Q: What does HSEsol give for CdZnP4 (P41)?
A: The total (electronic + ionic) dielectric constant is 10.

Task: estimate the r2SCAN meta-GGA result for orthorhombic RbKBr2F2 (Cmcm, #63) ((100) in-plane biaxial strain of +1.5%).
Answer: total (electronic + ionic) dielectric constant 9

Task: estimate the DFT (PBEsol) result for monoclinic La2SnSe4 (lanthanum tin selenide) (C2/m, #12) (with the lattice vectors of Y2SnSe4) (remark: doubtful).
Answer: total (electronic + ionic) dielectric constant 26

Task: estimate the r2SCAN meta-GGA result for monoclinic Zn2Ge3O8 (C2/m, #12).
Answer: total (electronic + ionic) dielectric constant 11

Q: What does DFT (PBEsol) give for orthorhombic ordered ZnS0.4Se0.6 (Imm2, #44) ([010] axis strained uniaxially by +2.4%)?
A: The total (electronic + ionic) dielectric constant is 10.

Q: What does r²SCAN+U and HSE06 give for monoclinic molybdenum ferrite (C2/m, #12)?
A: The total (electronic + ionic) dielectric constant is 12.

Task: estimate the r2SCAN meta-GGA result for tetragonal AgInGeS4 (I-4, #82).
Answer: total (electronic + ionic) dielectric constant 9

In the lab, C (Fd-3m) shows a static permittivity of 5.7 (cubic).
Q: What does r²SCAN+D4 give for C (Fd-3m)?
A: The total (electronic + ionic) dielectric constant is 6.

Q: What does DFT (PBEsol) give for NaAl2S3I (Cm) (-2.25% biaxial strain in the (001) plane)?
A: The total (electronic + ionic) dielectric constant is 7.

Task: estimate the r²SCAN and HSE06 result for Ag2CuAlO4 (P2/m).
Answer: total (electronic + ionic) dielectric constant 11

Task: estimate the r²SCAN+U and HSE06 result for monoclinic CuCrV4O12 (copper chromium vanadium oxide) (C2, #5).
Answer: total (electronic + ionic) dielectric constant 10

Task: estimate the r2SCAN meta-GGA result for hexagonal disodium peroxide (P63/mmc, #194) (under 1.5 GPa pressure).
Answer: total (electronic + ionic) dielectric constant 6

Q: What does DFT (PBEsol) give for Pb3GeO6 (R-3) (on the lattice of Pb3SnO6) (remark: doubtful)?
A: The total (electronic + ionic) dielectric constant is 61.

Q: What does r²SCAN+D4 give for rhombohedral BaMg2As2O8 (R-3, #148) (under 6 GPa pressure)?
A: The total (electronic + ionic) dielectric constant is 8.

Experiment gives LiBr (Fm-3m) a static permittivity of 13.25 (tabulated).
Q: What does r2SCAN meta-GGA give for wurtzite LiBr (P63mc)?
A: The total (electronic + ionic) dielectric constant is 5.

Task: estimate the r²SCAN+rVV10 and PBEsol+U result for orthorhombic Ba2FeSbS5 (Pnma, #62).
Answer: total (electronic + ionic) dielectric constant 14